r²SCAN predicts that RaFeN3 [Cmcm] has an energy above hull of 0.0 meV/atom, a cohesive energy of 4.57 eV/atom, a density of 6.71 g/cm³ and a formation energy with spin-orbit coupling of -0.471 eV/atom.
r²SCAN predicts that BaP2TeO8 [C2/m] has an energy above hull of 49 meV/atom, a cohesive energy of 5.10 eV/atom, a density of 4.21 g/cm³ and a formation energy with spin-orbit coupling of -2.277 eV/atom.
r2SCAN+rVV10 predicts that Rb2MgZnBi2 [Ibam] has an energy above hull of 23 meV/atom, a cohesive energy of 2.18 eV/atom, a density of 5.59 g/cm³ and a formation energy with spin-orbit coupling of -0.450 eV/atom.
r²SCAN predicts that K4SrPu3O12 [Im-3m] has an energy above hull of 0.0 meV/atom, a cohesive energy of 5.09 eV/atom, a density of 6.08 g/cm³ and a formation energy with spin-orbit coupling of -2.714 eV/atom.
r2SCAN+U predicts that Rb2NpI2Cl4 [I4/mmm] has an energy above hull of 51 meV/atom and a density of 3.96 g/cm³.
r²SCAN predicts that BaIn2HfF8 [P2/m] has an energy above hull of 140 meV/atom, a cohesive energy of 4.97 eV/atom, a density of 5.12 g/cm³ and a formation energy with spin-orbit coupling of -3.275 eV/atom.
r²SCAN gives YGeSbO5 [Pbca] an energy above hull of 0.0 meV/atom, a cohesive energy of 5.50 eV/atom, a density of 5.47 g/cm³ and a formation energy with spin-orbit coupling of -2.398 eV/atom.
r²SCAN gives MgTeO4 [Cmmm] an energy above hull of 21 meV/atom, a cohesive energy of 4.31 eV/atom, a density of 5.38 g/cm³ and a formation energy with spin-orbit coupling of -1.742 eV/atom.
r2SCAN+rVV10 gives C6H9N3OS [P21/c] an energy above hull of 190 meV/atom, a cohesive energy of 4.55 eV/atom and a density of 1.51 g/cm³.
r2SCAN+U gives Zn3Mn9O16 [P-4m2] an energy above hull of 0.0 meV/atom and a density of 5.13 g/cm³.
r2SCAN+rVV10 gives AlNSBr3 [P21/c] an energy above hull of 146 meV/atom, a cohesive energy of 3.37 eV/atom and a density of 3.22 g/cm³.
r2SCAN+U gives MgInNpCl6 [P-31c] an energy above hull of 60 meV/atom and a density of 3.48 g/cm³.
r2SCAN+rVV10 gives PbTcO4Cl [C2/m] an energy above hull of 49 meV/atom, a cohesive energy of 4.70 eV/atom, a density of 4.74 g/cm³ and a formation energy with spin-orbit coupling of -1.442 eV/atom.
r²SCAN gives BiCu3S3 [P212121] an energy above hull of 12 meV/atom, a cohesive energy of 3.55 eV/atom, a density of 6.12 g/cm³ and a formation energy with spin-orbit coupling of -0.259 eV/atom. Experiment gives it a density of 6.19 g/cm³ (wittichenite) and a formation enthalpy of -209.9 kJ/mol (powder, 298 K, EMF with solid electrolyte).
r²SCAN predicts that Ca2H3Br [P-3m1] has an energy above hull of 14 meV/atom, a cohesive energy of 3.17 eV/atom and a density of 3.01 g/cm³.
r²SCAN predicts that Sm10S19 [P42/n] (remark: 4f levels left out) has an energy above hull of 0.0 meV/atom and a density of 5.60 g/cm³.